SrO2 [C2/c], F on O's site | DD-RSH-CAM | transition level above valence band (+1/0) 2.56 eV | transition level below conduction band (+1/0) 5.08 eV | transition level above valence band (0/-1) 3.46 eV | transition level below conduction band (0/-1) 4.18 eV
crystalline HfVN2 on top of Al2O3, interfacial oxygen 2 nm⁻² | r²SCAN (remark: a learned potential made the glass; this method failed its lab check) | effective work function 3.477 eV
γ-La | vdW-DF2 | volume 41.5 Å³ per atom; vs measured: La (Fm-3m): volume 37.03 Å³/atom (diffraction)
Al2CaO6Si [Cc], Ca vacancy | HSE06 (remark: further charges may be stable) | transition level below conduction band (+2/+1) 5.88 eV | transition level below conduction band (+1/-1) 5.78 eV | transition level above valence band (-1/-2) 1.80 eV | transition level below conduction band (-1/-2) 4.85 eV
Ca2I6Sn [P-31m], at a temperature of 300 K | r2SCAN+rVV10 | median free path (heat carriers) 14 nm | median speed (heat carriers) 1.2 km/s | median lifetime (heat carriers) 11 ps
GaIn2Os [P42/mnm] | r2SCAN+rVV10 | volume 20.9 Å³ per atom
Cmcm LaRh(010) on Fm-3m Li2S(111) | r2SCAN+rVV10 (remark: this method failed a lab check: work of separation) | work of separation 0.560 J/m²
MnNbSe4 [P2/m] | HSE06 | calculated band gap 0.00 eV
CaSb2Sn2 [Cmcm] | r2SCAN+rVV10 | states at the Fermi level per eV per atom of its element (Ca 3d) 0.16 | states at the Fermi level per eV per atom of its element (Sn 5s) 0.060 | states at the Fermi level per eV per atom of its element (Sn 5p) 0.22 | states at the Fermi level per eV per atom of its element (Sb 5s) 0.023 | states at the Fermi level per eV per atom of its element (Sb 5p) 0.37
LaAu6Zn6 [Immm] | r²SCAN | shear modulus 19.2 GPa | Young's modulus 54.4 GPa | Poisson ratio 0.42 | density 12.7 g/cm³ | hydrostatic bulk modulus 107 GPa | universal anisotropy index 3.7
CaCdP [C2/m] | HSE06 | volume 24.3 Å³ per atom
amorphous Hf0.1818Si0.1818N0.1818O0.4545, F replacing O | HSE06 (remark: this method missed its lab check in oxides; a learned potential made the glass; only 3 of 6 sites gave a value) | standard deviation over sites of the vertical level above valence band (charge 0 to +1) 0.57 eV | standard deviation over sites of the vertical level above valence band (charge -1 to 0) 0.52 eV